First-principles data

When the structure with chemical formula CH₂Cl₂ is calculated with Quantum ESPRESSO (B86bPBE-XDM), the E_latt is 39.5 kJ mol⁻¹ and the density is 1.76 g cm⁻³.
We ran GFN1-xTB (tight binding) on zinc-blende InAs in F-43m (at 1.5 GPa) and found that its volume per atom is 27.4 Å³/atom. When InAs (F-43m) at ambient pressure is measured, the volume is 27.79 Å³/atom (diffraction).
We ran PBEsol on Cd1 O6 Sn2 Zn1 in R3, no. 146 (uniaxially strained by +2.25% along [0001]) and found that its conduction-band effective mass is 0.18 mₑ.
When Co1 Si1 Y1 in P4/nmm, no. 129 (non-spin-polarized) is calculated with r²SCAN, the formation energy from the elements is -0.70 eV atom⁻¹.
When Bi2 Se3 in P-3m1, no. 164 is calculated with r²SCAN+rVV10, the volume per atom is 29.6 Å³/atom. As measured, Bi2 Se3 (R-3m) has a volume of 28.38 Å³/atom (diffraction).
When CsLuBeTe3 in Cmcm is calculated with r²SCAN+rVV10, the formation energy from the elements is -1.20 eV atom⁻¹.
We ran r²SCAN on B1 ZnO and found that its net spin moment is 0.00 μ_B/atom. In experiments on ZnO (P63mc), the saturation moment per atom is 0.0045 μB (298 K, defect-induced, 480 nm sputtered oxygen-tuned film; thicker films diamagnetic, SQUID magnetometry).
When Ba1 Cu2 in I4₁/amd, no. 141 is calculated with r²SCAN, the net spin moment is 0.00 μ_B/atom.
When Bi1 I2 S2 Sb1 in Pmc2₁, no. 26 is calculated with HSE06, the calculated minimum direct band gap is 2.42 eV.
We ran r²SCAN on Nb2 Re1 in P-3m1, no. 164 (non-spin-polarized) and found that its B_0 is 243 GPa.
When alpha-NaHg is calculated with r²SCAN, the transparency bandwidth above the lowest plasmon energy is 0.00 eV, the energy width of the hyperbolic regime is 0.00 eV, the chroma is 39, the perceptual lightness L* is 83, the red–green coordinate a* is 13 and the CIE 1976 colour parameter b* is 37.
When Ca1 Hg1 O4 Pb1 in P2/m, no. 10 is calculated with r²SCAN, the calculated electronic band gap is 0.66 eV.
When K2PtCl6-type K₂TiCl₆ is calculated with PBE, the calculated electronic band gap is 2.12 eV.
When MnP-type PdSi in Pnma is calculated with LDA, the calculated electronic band gap is 0.00 eV. In experiments on it, the band gap is 0 eV (B31, a metal, no gap).
When Cl3 Cs1 Tl2 in P-3m1, no. 164 is calculated with PBE, the density is 5.37 g cm⁻³, the ΔE vs. competing phases is 47 meV/atom and the atomisation energy per atom is 2.83 eV atom⁻¹.
We ran r²SCAN on Al1 O6 Os1 Sr2 in Fm-3m, no. 225 and found that its magnetic polarization J is 0.00 T and its energy of the lowest non-ferromagnetic order relative to the ferromagnetic state is -95.9 meV per magnetic atom.
We ran PBE on Li7NS2 in P-3m1 and found that its formation energy from the elements is -0.87 eV atom⁻¹.
When Mn6 Na5 O36 Pd12 in P2/m, no. 10 is calculated with r²SCAN+U (remark: the magnetic order is undecided), the net spin moment is 0.39 μ_B/atom.
When the (100) As1 Nb1 surface in I4₁md, no. 109 (film thickness 6.9 Å) is calculated with PET-OMat-S (machine-learned potential), the surface energy per unit area is 2.14 J/m^2.
When β-Li₃N is calculated with PBEsol (remark: without LO-TO splitting), the highest-frequency Γ mode without LO–TO splitting is 618 cm-1.
When GdAuAl in Pnma is calculated with r²SCAN (remark: the magnetic order is undecided), the net spin moment is 2.45 μ_B/atom.
We ran r²SCAN on rock-salt EuS in Fm-3m and found that its formation energy from the elements is -2.46 eV atom⁻¹. When it is measured, the formation enthalpy is -443.5 kJ/mol, or -2.298 eV/atom.
When La2Yb2Sb3 in I4/mmm is calculated with r²SCAN, the volume per atom is 32.8 Å³/atom.
When graphite (C) in P6₃/mmc, no. 194 (under 4 GPa) is calculated with HSEsol, the calculated electronic band gap is 0.00 eV. In the lab, C (graphite, P63/mmc) at ambient pressure shows a band gap of 0.0 eV (0 K).
When the (010) surface of La3Pb7 in Cmmm (13.0 Å film) is calculated with PBE+rVV10L (remark: doubtful), the D(E) averaged from about 0.2 eV below to about 0.2 eV above E_F is 0.545 states/eV per atom.
When As2 O6 Pb1 in P-31m, no. 162 (fixed PbSb₂O₆ cell) is calculated with r²SCAN, the conduction-band effective mass is 0.34 mₑ.
We ran WC on delafossite AgInO2 in R-3m (at 10 GPa) and found that its volume per atom is 13.9 Å³/atom. When AgInO2 (R-3m) at ambient pressure is measured, the volume is 14.63 Å³/atom (diffraction).
We ran HSE06 on marcasite FeS₂ in Pnnm, no. 58 (ε = +3% along [001], all other strain components zero) and found that its calculated electronic band gap is 2.19 eV.
We ran PBEsol on Cl6 Cs1 K2 Tb1 in R3, no. 146 (remark: 4f moments left out) and found that its net spin moment is 0.00 μ_B/atom.
When behierite (TaBO₄) is calculated with HSE06, the calculated electronic band gap is 5.26 eV.
We ran r²SCAN on sinoite (Si₂ON₂) and found that its net spin moment is 0.00 μ_B/atom.
We ran PBEsol on L10 PdZn and found that its mean ρ_0 × λ over crystal directions is 10.99 10⁻¹⁶ Ω m², its in-plane ρλ product is 14.89 10⁻¹⁶ Ω m², its ρ × λ parallel to the c axis is 7.208 10⁻¹⁶ Ω m², its Poisson's ratio (Voigt–Reuss–Hill average) is 0.346, its polycrystalline longitudinal sound velocity is 4.848 km/s and its polycrystalline shear wave velocity is 2.355 km/s.